Calculated properties

film of PdZr on ZrO2 by r²SCAN (remark: a learned potential made the glass) -> vacuum work function of the separated metal slab 3.578 eV, ideal work of separation with unrelaxed surfaces 3.650 J m-2
NbFeSb (F-43m) by r²SCAN -> enthalpy of formation -0.26 eV/atom
La2MoO6 (I41/acd), interstitial Mo by r²SCAN with HSE06 band edges -> trap level Et − Ev (0/-) 3.57 eV, trap depth Ec − Et (0/-) 0.43 eV
tetragonal barium metatitanate (P4mm, #99), Fe_Ti center by HSE06 (remark: By its imaginary polar vibration the perfect crystal would distort at 0 K, and these numbers are for the undistorted form) -> trap level Et − Ev (2+/+) 0.41 eV, trap depth Ec − Et (2+/+) 2.94 eV, trap level Et − Ev (+/-) 0.47 eV, trap depth Ec − Et (+/-) 2.88 eV, trap level Et − Ev (-/2-) 2.45 eV, trap depth Ec − Et (-/2-) 0.90 eV
manganese disilicide (MnSi2) (P4/mmm, #123), (001) face, Si-terminated, with Mn beneath by r²SCAN -> E_vac − EF 4.98 eV
ScHfV2O6 (P1) by r²SCAN+U -> absolute value of the nuclear quadrupole coupling constant of hafnium 697 MHz, highest Hf NQR frequency 148 MHz
TlCdCo2Cl8 (P-1, #2) by r²SCAN+U+rVV10 -> average Bader volume of Tl 31.8 Å^3, average Bader volume of Cd 15.7 Å^3, average Bader volume of Co 12.0 Å^3, average Bader volume of Cl 28.3 Å^3
BaInBi3 (Pmn21) by r²SCAN+rVV10 -> ε2^inter(3 eV) 16, ε2^inter(5 eV) 5.3
TiO(IO3)2 (Cmc2_1, #36) by r²SCAN and r²SCAN+rVV10 -> static k value 15.9
CuCo3Sn2S8 (Imm2) by r²SCAN -> root-mean-square displacement of Cu along one axis at 298 K 0.104 angstrom, root-mean-square displacement of Co along one axis at 298 K 0.075 angstrom, root-mean-square displacement of Sn along one axis at 298 K 0.079 angstrom, root-mean-square displacement of S along one axis at 298 K 0.077 angstrom
Sr2Zn7 (R-3m, #166) by r²SCAN -> L* (CIELAB colour) 84, colour parameter a* 3, CIE 1976 b* coordinate -1, CIELAB chroma C* 3
Y2Hf2O5Se2 (I4/mmm, #139), Vac_Hf center, Δμ at the growth limit of lowest defect ΔHf by r²SCAN with HSE06 band edges (remark: further charges may be stable) -> formation energy with the Fermi level at midgap 3.16 eV
Y8Ge5Te (I-4, #82), Ni_Ge center (site 1 of 2), 1 out of 10 by r²SCAN -> density of electronic states g(E) within roughly 0.4 eV on either side of the Fermi level 0.567 states/eV per atom
NbCrN/GaAs(100) Schottky contact by r²SCAN -> specific interface energy γi 0.56 J m-2
cubic Laves phase EuIr2 by r²SCAN -> logarithmic volume derivative of the magnetic moment 0.20, bulk modulus −V(∂P/∂V) 182 GPa
In4Al3P6As (Cm, #8) by PBEsol -> enthalpy of formation -0.35 eV/atom
TlDyTe2 (R-3m, #166) by HSE06 -> ratio of electrical conductivity to relaxation time at 600 K without doping 0.00082 ×10¹⁸ per Ω m s, ratio of electrical conductivity to relaxation time at 900 K without doping 0.030 ×10¹⁸ per Ω m s
P6_222 NbSi2(0001)/P6_3/mmc K3Sb(10-10) interface by r²SCAN+rVV10 -> shortest nearest-neighbor distance across the interface 2.75 angstrom, dipole-induced potential shift at the interface 2.31 eV
Sr2Ca4La(11-20) (P3m1, #156), thickness t = 5.8 Å by WC (remark: doubtful: it includes the strain energy of another functional's geometry) -> γ_surf 0.72 J m-2
Rb2Bi2PaS6 (C2/m, #12) by r²SCAN+rVV10 -> density of states effective mass for electrons 2.3 m_0, electron effective density of states (Nc) at room temperature 8.7e+19 cm^-3, energy offset of the next same-spin conduction band 0.08 eV, energy distance to the bottom of the conduction band of opposite spin 0.03 eV, hole DOS effective mass 17 m_0, VB effective density of states at room temperature 1.8e+21 cm^-3
TiCu6Al5 (Cmmm, #65) by HSE06 -> density of electronic states g(E) within roughly 0.4 eV on either side of the Fermi level 0.347 states/eV per atom
Ga13Al3 (P1, #1) by r²SCAN -> enthalpy of formation 0.09 eV/atom
CuIn5Te8 (C2) by r²SCAN+rVV10 -> elastic stiffness constant C11 59.7 GPa, elastic stiffness constant C12 23.6 GPa, elastic stiffness constant C13 9.8 GPa, elastic stiffness constant C22 42.9 GPa, elastic stiffness constant C23 23.0 GPa, elastic stiffness constant C33 59.2 GPa
ABW-type CsAlSiO4, holes in the valence band by r²SCAN+SOC -> Seebeck coefficient at 600 K and a carrier concentration of 1e+18 cm⁻³ 803 uV/K, Seebeck coefficient at 600 K and a carrier concentration of 1e+19 cm⁻³ 605 uV/K, Seebeck coefficient at 600 K and a carrier concentration of 1e+20 cm⁻³ 407 uV/K, Seebeck coefficient at 600 K and a carrier concentration of 1e+21 cm⁻³ 209 uV/K
YSb3Te6(10-1) (P2_1/m, #11) by r²SCAN+rVV10 -> surface ionisation energy 4.31 eV
TlInF3 (I4/mmm), (101) surface, 12.7 Å film by r²SCAN -> γ_surf 0.66 J m-2
Zr3IrAl3Si2 (P-62m, #189) by r²SCAN -> density of states at the Fermi level 0.55 per eV per atom
Mg3TiCo2Rh2 (P-4m2, #115) by MACE-MPA-0 (machine-learned potential) -> mixing energy relative to Mg3TiRh4 and Mg3TiCo4 in the P4/mmm structure 2.435 meV atom⁻¹
TiSn3S6Te2 (P3m1, #156) by HSE06+D3(BJ) -> density of electronic states g(E) within roughly 0.4 eV on either side of the Fermi level 0.145 states/eV per atom
Ba2GaSi3 (Pmm2, #25) by HSE06 -> density of electronic states g(E) within roughly 0.2 eV on either side of the Fermi level 0.366 states/eV per atom
Ti3PtC2 (P63/mmc) by r²SCAN -> bulk elastic modulus 222 GPa
cubic hafnium(IV) oxide (Fm-3m, #225) by r²SCAN -> mean atomic volume 10.8 Å3/atom [expt.: volume 11.15 Å³/atom (diffraction)]